trigonal BiAs5Se6Te3 (space group P3m1), same cell size and shape as BiSb5Se6Te3; optB88-vdW; calculated band gap Eg 0.15 eV
CdSnP2 chalcopyrite; derived from AMSET without the carriers' screening of phonons (r²SCAN's bands fitted to HSE06's, with spin-orbit coupling), and from the phonons' Boltzmann equation (r²SCAN+rVV10); ZT at optimal n-type doping (T = 300 K, calculated κL) 0.0121
rhombohedral Be2Zn3S3Te2 (space group R3m); r²SCAN+SOC; calculated lowest direct bandgap 0.773 eV
monoclinic In2Si2O7 (space group P21/m); r2SCAN meta-GGA; volume 11.8 A^3/atom [measured: In2Si2O7 (C2/m): volume = 11.89 Å³/atom (300 K, diffraction)]
monoclinic ScSbO4 (space group P21/c), at 600 kelvin; r2SCAN meta-GGA; median phonon MFP for thermal transport 27 nm; median vg (heat carriers) 4.1 km s⁻¹; median lifetime of heat-carrying phonons 5.8 ps
Ag3AuSe2 (space group I4132); r2SCAN meta-GGA; bulk modulus B 57 GPa
tetragonal Ru5Al4Ge (space group P4/mmm); r2SCAN meta-GGA; C11 365 GPa; C12 153 GPa; C13 152 GPa; C33 366 GPa; C44 106 GPa; C66 123 GPa
Sr4Sn3VO12 (space group Fmmm); r²SCAN+U; absolute difference between majority- and minority-spin VBM energies 1.29 eV; energy separation between the spin-up and spin-down conduction band minima 0.76 eV
rhombohedral Cm4Zr3TiO14 (space group R-3m); r2SCAN meta-GGA; formation energy relative to the convex hull 11 meV atom⁻¹; crystal binding energy relative to isolated atoms 7.10 eV per atom; mass per unit volume 8.60 g/cm3; M_tot 0.00 μB per formula unit; formation enthalpy with spin-orbit coupling -3.598 eV per atom
tetragonal Sc4AsS4 (space group I4/m); r2SCAN meta-GGA; volume 20.2 A^3/atom
tetragonal Sc4Mg3Ag (space group P4/mmm); r2SCAN meta-GGA; nearest-neighbour Sc–Ag distance 2.98 angstrom; nearest-neighbour Sc–Mg distance 3.08 angstrom
monoclinic MgMnF4 (space group P21/c); HSE06 hybrid DFT; calculated band gap Eg 5.56 eV
orthorhombic CoPdB (space group Fdd2); r2SCAN meta-GGA; site-resolved magnetic moment (Co) 0.70 μ_B; site-resolved magnetic moment (B) -0.07 μ_B
MnGe2F6 (space group P21/c), (011) surface, ending in half a plane of F over Ge, half a plane of F and GeF, from the bulk band edges; HSE06 hybrid DFT; conduction band minimum below the vacuum level 2.07 eV
monoclinic ScSb3S6 (space group P21/m), negative charge carriers (e⁻); r²SCAN + spin-orbit coupling (remark: The undoped crystal's own electrons and holes change the coefficient by 10 μV/K or more up to 10¹⁸ per cm³ at 900 K, and the second set's often at heavier doping and lower temperature too. Those values hang on the gap, and on giving electrons and holes the same relaxation time. r2SCAN usually makes a gap too narrow. HSE06 gives these bands a gap of 1.38 eV); Seebeck coefficient at 900 K and a carrier concentration of 1e+18 cm⁻³ -498 uV/K; Seebeck coefficient at 900 K and a carrier concentration of 1e+19 cm⁻³ -420 uV/K; Seebeck coefficient at 900 K and a carrier concentration of 1e+20 cm⁻³ -227 uV/K; Seebeck coefficient at 900 K and a carrier concentration of 1e+21 cm⁻³ -73 uV/K
tetragonal AgIn3Sb2Te2 (space group P-4m2), +2% biaxial strain parallel to (001); GAM; lowest optical phonon frequency at Γ (imaginary shown as negative) 29.30 cm^-1